DFT results

Crystal	Symmetry	experiment	Method	Computed minimum vertical band gap in the presence of SOC [eV]
BiNbO4	C2, #5	BiNbO4 (P-1): band gap = 3.36 eV (powder, diffuse reflectance)	r2SCAN meta-GGA	3.16
Ag3TaF8	C2/c, #15	-	r2SCAN meta-GGA	2.60
2H-WS2	-	smallest direct gap = 1.97 eV (spectroscopic ellipsometry)	r²SCAN+rVV10	1.70
Ge3TeSe2	P2_1/m, #11	-	r²SCAN+rVV10	0.70
Y3ONTe2	Pnma, #62	-	r2SCAN meta-GGA	1.39
RbK4I5	I4/mmm, #139	-	r²SCAN+rVV10	4.21
Rb2CeTe3O12	R-3m, #166	-	r2SCAN meta-GGA	2.11
BiIn2GaS6	P2_1/m, #11	-	r²SCAN+rVV10	1.99
Cs2PbCl6	Fm-3m, #225	-	r²SCAN+rVV10	1.60
Na4Al3Ge3O12I sodalite	-	-	r2SCAN meta-GGA	3.89
RbGeTaS5	P-1	band gap = 1.92 eV (triclinic)	r²SCAN+rVV10	1.17
SrPtF6	P-31c	-	r2SCAN meta-GGA	3.01
In6SnCl8	R-3	-	r²SCAN+rVV10	2.44
monoclinic As2Te3	-	band gap = 1.0 eV (monoclinic, 0 K)	r²SCAN+rVV10	0.45
TlSn2Br5	I4/mcm, #140	-	r²SCAN+rVV10	2.64
SrYAuS3	Cmcm, #63	-	r2SCAN meta-GGA	1.96
TlBiHg2Br8	P-1, #2	-	r²SCAN+rVV10	2.21
LiNbOsGe	F-43m, #216	-	r2SCAN meta-GGA	1.57
CsOsC3O3Cl3	P2_1/c, #14	-	r2SCAN meta-GGA	4.01
ZnSbF7	Imma	-	r2SCAN meta-GGA	4.05
Nb2Pt3S8	Pbam, #55	-	r2SCAN meta-GGA	0.75
Zn4Ta2O9	P-1, #2	-	r2SCAN meta-GGA	3.58
MgSn(AsO4)2	C2/m, #12	-	r2SCAN meta-GGA	2.56
Ba2CdUO6	Fm-3m, #225	-	r2SCAN meta-GGA	1.71
Sr3WN4	C2/c, #15	-	r2SCAN meta-GGA	2.40
TlPbCuAs2S5	P-1	-	r2SCAN meta-GGA	1.47
BaTeF6	Fdd2, #43	-	r2SCAN meta-GGA	5.86
Ag3InTiTe4	P-43m	-	r²SCAN+rVV10	1.37